Values from experiment

Q: What cell volume has been measured for LaPdSn (Pnma, Z = 4, single crystal, single-crystal X-ray diffraction)?
A: 289.1 Å³, or 24.09 Å³ per atom.

Task: give the experimental result for PtB (anti-NiAs type, P63/mmc, 4 atoms per cell, 298 K).
Answer: cell volume 39.63 Å³, or 9.91 Å³ per atom

Task: give the experimental result for TiCo2 (MgCu2 type (C15), Fd-3m, 24 atoms per cell).
Answer: cell volume 299.4 Å³, or 12.48 Å³ per atom

Task: give the experimental result for TmOF (rhombohedral, R-3m, Z = 6, hexagonal axes).
Answer: cell volume 228.8 Å³, or 12.71 Å³ per atom

Q: What cell volume has been measured for Fe2VO4 (cubic spinel (inverse), Fd-3m, 56 atoms per cell, ceramic, powder X-ray diffraction)?
A: 598.9 Å³, or 10.69 Å³ per atom.

Task: give the experimental result for BaTiO3 (tetragonal perovskite, P4mm, 5 atoms per cell).
Answer: cell volume 64.25 Å³, or 12.85 Å³ per atom

Task: give the experimental result for C10H4ClMnO4S (P-1, Z = 2, 133 K, diffraction).
Answer: cell volume 561.9 Å³, or 13.38 Å³ per atom

Task: give the experimental result for Nb5Si3 (α, tetragonal, I4/mcm, 32 atoms per cell).
Answer: cell volume 509.9 Å³, or 15.93 Å³ per atom